compound	experiment	theory	Sommerfeld coefficient [mJ/(mol K²)]
C16 NiZr2	Sommerfeld coefficient = 18 mJ/(mol K²) (at a low temperature, by calorimetry)	PBEsol with the coupling to phonons	15.02
AlB2-type zirconium boride	Sommerfeld coefficient = 0.93 mJ/(mol K²)	PBEsol with the coupling to phonons	0.73